According to lab measurements, MnH18C4N8Cl4O4 (P21/c, Z = 2, 293 K, diffraction) has a volume of the unit cell of 822.5 Å³. According to lab measurements, LuSiAg (P-62m, Z = 3) has a volume of the unit cell of 170.6 Å³. According to lab measurements, NdInCu2 (Fm-3m, Z = 4) has a volume of the unit cell of 305.6 Å³. According to lab measurements, C7H6BFO3 (P-1, 36 atoms per cell, 293 K, diffraction) has a volume of the unit cell of 368.8 Å³. In the laboratory, Co2Mn2C (filled-up AuCu I type (tP5), P4/mmm, Z = 1) shows a volume of the unit cell of 54.44 Å³. According to lab measurements, Zr2InN (MAX phase, P63/mmc, Z = 2) has a volume of the unit cell of 137.3 Å³. According to lab measurements, Pd2F6 (LiSbF6 type, R-3, hexagonal axes, Z = 3) has a volume of the unit cell of 306.9 Å³. According to lab measurements, CeC2 (tetragonal, I4/mmm, Z = 2) has a volume of the unit cell of 97.35 Å³.